DFT results

a-ZnSnO3, Cl-for-O substitution (Cl_O), site-averaged, electron reservoir at the VBM and atomic reservoirs of Cl2 and O2 molecules by hybrid DFT (HSE06) (remark: this method failed its lab check; a learned potential made the glass; the carrier often lies away from the defect) → formation energy E^f[X^q] at q = -1 5.34 eV
monoclinic BrLaO3Ti (C2/m) by r2SCAN + spin-orbit coupling → spin splitting ΔE_VB 0.00 meV, k-linear spin-splitting coefficient of the valence band 0.00 eV Å, spin-splitting energy ΔE (CB) 0.00 meV, conduction-band spin-splitting constant α 0.00 eV Å
tetragonal AgFeO4 (I-4), biaxial ε_∥ = -0.8%, (100) plane by PBEsol+DMFT → max. long-lived d moment (PM state) 0.830 Bohr magnetons, maximum equal-time d-shell moment 1.870 Bohr magnetons
hexagonal HgSe2Ta (P-6m2) by hybrid DFT (HSE06) → maximum magnitude of the atomic-sphere moment μ(Ta) 0.43 Bohr magnetons
rhombohedral magnesium metagermanate (R3c) by DFT (r2SCAN) → modulus of rigidity 119 GPa, Young's modulus (Y) 300 GPa
tetragonal Br4Cl2Cs2Te (I4/mmm), using the Rb2TeCl2Br4 cell parameters by DFT (PBEsol) → lowest ω_opt(Γ) (< 0 if imaginary) 23.92 cm⁻¹
orthorhombic S8Ta2VW (Imm2), at 1.5 GPa by DFT-LDA → volume per atom 16.8 Å³/atom
tetragonal GeNbO6Sc (P4_2nm), at a temperature of 300 K by DFT (r2SCAN) → size of cubic forces relative to harmonic forces in per cent for classical thermal motion 13, four-phonon share of heat-carrying phonon scattering in per cent 4, Wigner coherence term as a percentage of total κ_L 8
cubic Ag2Pd6S (Fm-3m) by anisotropic Eliashberg theory in r2SCAN → anisotropic Eliashberg T_c (r2SCAN, with any spin-orbit correction) 0.0 K
tetragonal strontium titanate (I4/mcm) by hybrid DFT (HSE06) (remark: without LO-TO splitting) → highest optical phonon frequency at Γ 856 cm⁻¹; vs lab value: SrTiO3 (cubic perovskite, Pm-3m): highest zone-centre phonon 546.1 cm⁻¹ (single crystal, 300 K, FTIR reflectivity)
tetragonal AgBa2O6Os (I4/m) by hybrid DFT (HSE06) → calculated minimum direct band gap 1.24 eV
Zr6Ge2Si (P-62m) by DFT (r2SCAN) → interband ε_2 at 0.5 eV 45, interband ε_2 at 0.75 eV 24, interband ε_2 at 1 eV 22, interband ε_2 at 1.25 eV 30, interband ε_2 at 1.5 eV 35, interband ε_2 at 2 eV 22
orthorhombic Nb13Pd3 (Amm2) by DFT (r2SCAN) → density 9.09 g/cc, decomposition energy (negative if stable) 35 meV/atom, atomization energy per atom 6.08 eV atom⁻¹, electronic density of states at the Fermi level N(E_F) 0.84 per eV per atom
monoclinic HgNa2SSe3Si (Cm) by DFT (r2SCAN) → average electron effective mass 0.20 m₀
trigonal BaGeO6Te (P312), Te-on-Ge antisite defect (Te_Ge) by r2SCAN with HSE06 band edges (remark: further charges may be stable) → zero-phonon energy for hole capture at a centre of charge 0 3.11 eV, reorganization energy for hole capture by the q = 0 defect 1.33 eV, average phonon energy for hole capture in charge state 0 55 meV, crossing-point barrier for nonradiative multiphonon hole capture by the center in charge state 0 0.59 eV, luminescence band maximum for radiative capture of a hole by the defect with charge 0 1.77 eV, FWHM at 300 K of the luminescence from hole capture by a centre of charge 0 0.72 eV
tetragonal CMo2Si2Sr (P4/mmm), +1.2% shear, axes [100] and [001] by DFT (r2SCAN) → lowest ω_opt(Γ) (< 0 if imaginary) 138.7 cm⁻¹